First-principles data

Calculations on Cr2MnCo (space group F-43m, No. 216) with r²SCAN yield an atomic volume of 12.5 A^3/atom. With PBEsol, we obtain for CaMg2NBi (space group P4/mmm, No. 123) an atomic volume of 18.9 A^3/atom. With HSE06, we obtain for GaSc3AlN5 (space group P1, No. 1) an atomic volume of 12.9 A^3/atom. Calculations on Mn3Sn (space group Fm-3m, No. 225) (ε_[001] = -1.5%, uniaxial) with rVV10 (remark: not the ground state; doubtful) yield an atomic volume of 13.8 A^3/atom. When unstrained Mn3Sn (P63/mmc) is measured, the volume is 15.77 Å³/atom (diffraction). Calculations on Ce2(SeO3)3 (space group Pnma) with r²SCAN+U yield an atomic volume of 15.1 A^3/atom. With PET-OMat-S+D3(BJ) (machine-learned potential), we obtain for ZrSn2S4Se2 (space group Cm, No. 8) (ε_[010] = +0.8%, uniaxial) an atomic volume of 23.6 A^3/atom. With rVV10, we obtain for Hf3Te2 (space group I4/mmm, No. 139) an atomic volume of 25.5 A^3/atom. With r²SCAN+rVV10, we obtain for LaY5As6 (space group C2/m, No. 12) an atomic volume of 25.3 A^3/atom. Calculations on W2RuSi3 (space group P21, No. 4) with r²SCAN yield an atomic volume of 13.9 A^3/atom. Calculations on Ta2ReS3Se3 (space group Cm) with rVV10 yield an atomic volume of 20.7 A^3/atom. With r²SCAN+rVV10, we obtain for RbGa3Te4 (space group P2/m, No. 10) an atomic volume of 33.6 A^3/atom. Calculations on Mg4Rh7As6 (space group Im-3m) with r²SCAN yield an atomic volume of 15.5 A^3/atom. In the lab, it shows a volume of 15.43 Å³/atom (diffraction).